Computed values

compound	space group	system	method	result	experiment
OsSbS	P21/c	-	r2SCAN, harmonic	r2SCAN first phonon gap ω_top/ω_bottom (no gap = 1) 1.27; DFT-r2SCAN zero point energy 41.6 meV/atom; phonon entropy at 298 K calculated with r2SCAN 81.6 J/(mol K)	-
D022-Ga3Ti	-	-	r2SCAN with the coupling to phonons	linear specific heat coefficient at the r2SCAN level 3.75 mJ/(mol K²)	Sommerfeld coefficient 3.6 mJ/(mol K²) (tetragonal)
hexagonal LaNaS2	P6_3mc, hexagonal	-	PBEsol, harmonic, at constant volume	constant-volume heat capacity at 298 K (PBEsol, harmonic approximation) 94.4 J/(mol K)	-
trigonal ZnCdSeTe	P3m1, trigonal	-	PBEsol	entropy S at T = 298.15 K 173.48 J/(mol K)	-
monoclinic ZrO2	P2_1/c, monoclinic	at 3 GPa	PET-OMAD-S (machine-learned potential)	lowest optical-branch frequency at the BZ center (negative for an imaginary mode) 150.4 1/cm; coefficient of linear expansion at 300 K averaged over the three principal axes 5.701 ppm/°C; mode-averaged Grüneisen parameter at T = 300 K 0.948; heat capacity C_p at 300 K 56.67 J/(mol K); entropy S at T = 298.15 K 49.68 J/(mol K)	ZrO2 (P21/c) at ambient pressure: standard entropy 50.4 J/(mol K) (298.15 K, evaluated compilation); ZrO2 (monoclinic, P21/c) at ambient pressure: linear thermal expansion coefficient 7.56 10⁻⁶/K; ZrO2 (α, monoclinic, P21/c) at ambient pressure: heat capacity 13.43 cal/(mol K) (single crystal, 298.15 K)
zinc-blende ZnS	F-43m	-	r2SCAN, quasi-harmonic to first order, at constant pressure, with the electrons' part, if any	heat capacity at constant pressure at 300 K (r2SCAN) 45.2 J/(mol K)	heat capacity 11 cal/(mol K) (sphalerite, 298 K)
rock-salt HfN	-	-	PET-OMAD-S (machine-learned potential)	coefficient of linear expansion at 300 K averaged over the three principal axes 5.371 ppm/°C; mode-averaged Grüneisen parameter at T = 300 K 1.488; heat capacity C_p at 300 K 39.38 J/(mol K); entropy S at T = 298.15 K 44.46 J/(mol K)	linear thermal expansion coefficient 6.9 10⁻⁶/K (293 to 1373 K, porosity 3.1%), heat capacity 40.4 J/(mol K), standard entropy 45.66 J/(mol K) (298 K)
Pb2MoWO8	I-4	-	PET-OMAD-S (machine-learned potential)	coefficient of linear expansion at 300 K averaged over the three principal axes 15.87 ppm/°C; mode-averaged Grüneisen parameter at T = 300 K 1.481; heat capacity C_p at 300 K 242.6 J/(mol K); entropy S at T = 298.15 K 331.8 J/(mol K)	-
MgCuAl	Cmcm	-	PET-MAD, by thermodynamic integration	uMLIP-predicted melting point 957 K; latent heat of fusion (universal MLIP) 48.9 kJ/mol; ΔV_fus/V from a universal MLIP 7.1 %	-
rhombohedral CdCN2	R-3m, rhombohedral	-	PBEsol, harmonic	ratio of upper to lower edge frequency of the lowest phonon band gap (PBEsol, 1 if no gap) 1.71; phonon zero-point energy (ZPE) with the PBEsol functional 94.7 meV/atom; harmonic lattice entropy at 298 K from PBEsol phonons 86.0 J/(mol K)	-
hexagonal Ag3Ca3Ge2As	P-62m, hexagonal	-	PET-OMAD, quasi-harmonic to first order, at constant pressure (on a structure that the potential relaxed and DFT didn't)	heat capacity at constant pressure at 300 K by a learned potential 222.3 J/(mol K)	-
tetragonal Sr4As2O	I4/mmm, tetragonal	-	r2SCAN, harmonic, at constant volume	harmonic vibrational heat capacity at 298 K calculated with r2SCAN 165.9 J/(mol K)	-
tetragonal CdAgTlSe2	I-4m2, tetragonal	-	PBEsol, harmonic	ratio of upper to lower edge frequency of the lowest phonon band gap (PBEsol, 1 if no gap) 1; phonon zero-point energy (ZPE) with the PBEsol functional 15.6 meV/atom; harmonic lattice entropy at 298 K from PBEsol phonons 267.0 J/(mol K)	-
4H-RuBaO3	-	double counting: following, kelvin: 600	PBEsol+DMFT at 600 K	magnetic-ion PDOS normalized to the total DOS at the poorer DMFT gap edge (0 when the gap is absent or determined by a wide band) 0.0 %; electronic heat capacity coefficient by DMFT 21.0 mJ/(mol K²)	-
α-AlH3	-	-	PET-OMAD-S (machine-learned potential)	lowest optical-branch frequency at the BZ center (negative for an imaginary mode) 273.5 1/cm; coefficient of linear expansion at 300 K averaged over the three principal axes 6.608 ppm/°C; CTE perpendicular to c at 300 K -14.71 ppm/°C; linear thermal expansion coefficient parallel to the c axis at 300 K 49.25 ppm/°C; mode-averaged Grüneisen parameter at T = 300 K 0.299; heat capacity C_p at 300 K 41.20 J/(mol K)	heat capacity 40.2 J/(mol K) (single crystal, 298 K)
layered perovskite RuSr2O4	-	double counting: following, kelvin: 600	PBEsol+DMFT at 600 K, paramagnetic	DMFT gap in the paramagnetic phase 0.0 eV; m*/m_DFT from DMFT 2.2; DMFT electronic specific heat coefficient per formula unit 21.1 mJ/(mol K²); maximum persistent local moment μ_loc (one Cartesian component, paramagnetic DMFT) 1.0 μ_B; largest equal-time local moment ⟨m_z²⟩^(1/2) from dynamical mean-field theory (DMFT) 1.79 μ_B	RuSr2O4 (I4/mmm): Sommerfeld coefficient 38.22 mJ/(mol K²) (from 1.5 to 7 K, from the heat capacity, on a single crystal)